Simulation summary

[LDA] rhenium hexachloride in P-31m: density of electronic states g(E) within roughly 0.2 eV on either side of the Fermi level = 0.780 states/eV per atom, spin polarization near the Fermi level = 33.90 %
[r²SCAN] tetraindium tritelluride in Pnnm: G-modulus = 16 GPa, Young's modulus = 39 GPa
[r2SCAN with spin–orbit coupling] potassium diuranate in P21/c: Eg (r2SCAN+SOC) = 1.55 eV
[r2SCAN+rVV10 shifted to the HSE06 gap] AuSBr in P21/c: calculated optical absorption onset relative to Eg = 0.10 eV, direct-transition absorption onset at α = 10 × 10⁴ cm⁻¹ = 2.07 eV, direct-transition absorption coefficient α(589 nm) = 13 per μm, ideal solar cell efficiency for a 0.5 μm thick absorber with direct absorption only = 22.0 %
[r²SCAN] Nb7N9 in P3121: formation energy from the elements = -1.2 eV atom⁻¹
[r2SCAN+U] AgCuVO4 in Pnma: E_above_hull = 8 meV per atom, mass density = 5.68 g/cm^3
[r²SCAN] In5Ge in Cmmm: interband ε2 at 3 eV = 6.4, interband ε2 at 5 eV = 1.4
[r²SCAN] Ti4Co4Si7 in I4/mmm: mean Bader charge on titanium atoms = 1.32 e, mean Bader charge on cobalt atoms = -0.79 e, mean Bader charge on silicon atoms = -0.31 e
[HSE06] Tl5Br4Cl in Immm: calculated direct band gap = 2.75 eV, calculated SOC-corrected band gap = 2.51 eV, calculated Eg^dir (with SOC) = 2.51 eV
[GAM] Cu3Al2GaSe6 in C2: mh* (harmonic average over directions) = 0.438 m0
[r2SCAN+rVV10] Ra2SnTe2S2 in P21/m, 119Sn Mössbauer spectrum: chemical isomer shift of tin relative to SnO2 or CaSnO3 = 1.50 mm/s, Sn quadrupole splitting = 0.17 mm/s, main component Vzz of the EFG tensor at Sn = -1.87 ×10²¹ V/m², Sn-site field-gradient asymmetry parameter = 0.68
[r²SCAN] zirconium ruthenium phosphide in Pnma: interband ε2 at 0.5 eV = 26, interband ε2 at 0.75 eV = 16, interband ε2 at 1 eV = 13, interband ε2 at 1.25 eV = 24, interband ε2 at 1.5 eV = 30, interband ε2 at 2 eV = 25
[r2SCAN+rVV10] C11H8Fe2O7S2 in P-1: number of electrons in occupied 2p states per O atom = 4.4, centroid of the occupied O 2p PDOS (E_VBM = 0) = -5.73 eV, number of electrons in occupied 3p states per S atom = 4.2, centroid of the occupied S 3p PDOS (E_VBM = 0) = -2.54 eV
[PBEsol] CdHfF6 in Fm-3m: softest optical mode frequency at q = 0 (negative if unstable) = 21.33 cm⁻¹
[r2SCAN+rVV10 with HSE06 band edges] cubic CoCr2O4(100) contacted by cubic Na(100) (remark: this method failed a lab check: a barrier's change between two metals on one substrate): n-type Schottky barrier height = 1.87 eV, p-type Schottky barrier height = 1.98 eV
[r2SCAN+U+rVV10] Hg3CrO2F6 in C2/m: formation energy from the elements = -1.7 eV atom⁻¹
[r2SCAN+rVV10] RbTlCu2I4 in I222: hole effective mass along the c axis = 3.1 m0, hole effective mass along [010] = 6.1 m0, hole effective mass along a = 6.2 m0
[r²SCAN] Hf4Ni3Pd in Pmm2: N(EF) = 0.59 per eV per atom
[r²SCAN] gallium monoxide in Immm, pressure: 8 GPa: softest optical mode frequency at q = 0 (negative if unstable) = 177.2 cm⁻¹, κl,avg (300 K) = 23.89 W/(m·K), mean κ_lat of the monoisotopic crystal at T = 300 K = 24.14 W/(m·K)
[LDA] CuZr in Cmcm (remark: doubtful: it includes the strain energy of another functional's geometry): energy per atom referenced to the Cm structure = 6.43 meV per atom
[r²SCAN] La3AlCrS7 in P21, T = 300 K: heat-carrier mean free path (median) = 31 nm, median vg (heat carriers) = 2.5 km/s, median τ of heat-carrying phonons = 11 ps
[r²SCAN] BaCuMnS3 in Cmcm: number of electrons in occupied 5p states per Ba atom = 6.0, DOS-weighted average of E − EF over occupied Ba 5p states = -12.84 eV, number of electrons in occupied 3d states per Cu atom = 9.6, DOS-weighted average of E − EF over occupied Cu 3d states = -2.32 eV, number of electrons in occupied 3d states per Mn atom = 5.3, DOS-weighted average of E − EF over occupied Mn 3d states = -3.32 eV
[r2SCAN+rVV10] KSbSeS in P-1, T = 300 K: frequency at which the normalised accumulated lattice thermal conductivity reaches 50% = 30 cm⁻¹, frequency at which the normalised accumulated lattice thermal conductivity reaches 90% = 115 cm⁻¹
[r²SCAN] Ba2ScBiO6 in R-3 (remark: doubtful): average electron effective mass = 0.54 m0
[r²SCAN] Th2Mn3Al in R-3m, (0001) surface: vacuum work function = 3.1 eV
[r²SCAN] Ga3Al2N5 in Imm2: softest optical mode frequency at q = 0 (negative if unstable) = 136.7 cm⁻¹, κl,avg (300 K) = 96.10 W/(m·K), mean κ_lat of the monoisotopic crystal at T = 300 K = 103.1 W/(m·K) [lab value: Al0.4Ga0.6N (alloy, P63mc): thermal conductivity 25 W/(m K) (300 K, 0.7 um thick HVPE film on sapphire, 3-omega)]
[r²SCAN] Zr3S in I-4: reflectivity at 450 nm = 55 %, reflectivity at 550 nm = 57 %, reflectivity at 633 nm = 58 %, reflectivity at 650 nm = 58 %
[r2SCAN+U] Cu2Ti3W(PO4)6 in P1: absolute value of the spin moment μS at the W site (SOC included) = 0.91 μ_B, net spin moment with SOC = 1.96 μB per formula unit
[optB88-vdW] tricalcium tungstate in P21/c: mean atomic volume = 13 Å³/atom [lab value: volume 12.91 Å³/atom (diffraction)]
[r2SCAN+rVV10] tetragonal PbClF(001)/cubic MgO(100) interface: work of separation = 0.351 J m⁻², shortest nearest-neighbor distance across the interface = 2.83 Å, dipole-induced potential shift at the interface = -0.0576 eV
[phonons alone in r2SCAN, at 300 K] La2CuGa in Amm2: electronic mean free path ℓ at T = 300 K calculated with r²SCAN = 4.0 nm
[HSE06] Na2MnSnCl6 in R3: calculated band gap = 4.2 eV